First-principles data

crystal & space group & lab value & method & result \\
\hline
orthorhombic SnMnS$_2$ & Pmn2$_1$, orthorhombic & - & r2SCAN+rVV10 & volume per atom 23.2 Å³/atom \\
trigonal Ga$_2$Ni$_3$Zr & P-3m1, trigonal & - & DFT (r2SCAN) & magnetization M 0.00 Bohr magnetons per atom \\
tetragonal Ga$_2$Cu$_2$Mn$_4$N & P4/mmm, tetragonal & - & DFT (r2SCAN) & volume per atom 12.8 Å³/atom \\
hexagonal vanadium diboride & - & - & BEEF-vdW & elastic stiffness coefficient c$_{33}$ 484 GPa; elastic stiffness coefficient c$_{44}$ 229 GPa; elastic stiffness coefficient c$_{66}$ 283 GPa \\
hexagonal lead(II) selenide (PbSe) & P6$_3$/mmc, hexagonal & PbSe (Fm-3m): cohesive energy = 523 kJ/mol (heats of formation), density = 8.1 g/cm³ (300 K); PbSe (cubic, Fm-3m): formation enthalpy = -103 kJ/mol & r2SCAN+rVV10 & energy above the convex hull 96 meV per atom; cohesive energy 3.48 eV per atom; crystal density 8.20 g cm⁻³; SOC-corrected formation energy -0.473 eV per atom \\
monoclinic Bi$_3$O$_7$P & C2/m, monoclinic & - & DFT (r2SCAN) & bismuth 6s occupation number per atom 1.8; centre of gravity of the occupied Bi 6s states with respect to the top of the valence band -8.27 eV; bismuth 6p occupation number per atom 1.3; centre of gravity of the occupied Bi 6p states with respect to the top of the valence band -3.76 eV; phosphorus 3p occupation number per atom 1.0; centre of gravity of the occupied P 3p states with respect to the top of the valence band -5.32 eV \\
cubic InZrAg$_2$ & Fm-3m, cubic & - & DFT (r2SCAN) & G-modulus 28.7 GPa; modulus of elasticity in tension 79.4 GPa; Poisson coefficient 0.38; crystal density 9.08 g cm⁻³; bulk modulus B 115 GPa; universal anisotropic index 9.7 \\
Ca2ZrRh3 & Cmmm & - & DFT (r2SCAN) & plasma frequency ω$_p$ 4.96 eV; root mean square (RMS) electron velocity on the Fermi surface 6.75 ×10⁵ m/s; ρ·λ 14.1 ×10⁻¹⁶ Ω m²; minimum unscreened plasma frequency 4.84 eV; plasma frequency along the direction where it is highest 5.05 eV; product of resistivity and electron mean free path along the most favourable axis 13.3 ×10⁻¹⁶ Ω m² \\
orthorhombic CaLiSi$_2$ & Pnma, orthorhombic & volume = 20.26 Å³/atom (diffraction) & DFT (r2SCAN) & volume per atom 20.1 Å³/atom \\
ScPtCd & Cmcm & - & DFT (r2SCAN) & calculated energy band gap 0.00 eV \\
tetragonal InZn$_4$Ba$_2$Ge$_3$ & P-4m2, tetragonal & - & DFT (r2SCAN) & N(E$_F$) 0.24 per eV per atom \\
trigonal CrTeBr & P3m1, trigonal & - & r2SCAN+rVV10 & magnitude of the Cr spin magnetic moment with spin-orbit coupling 3.16 Bohr magnetons; magnitude of the Te spin magnetic moment with spin-orbit coupling 0.23 Bohr magnetons; spin contribution to the total magnetic moment with SOC 3.01 μB per formula unit \\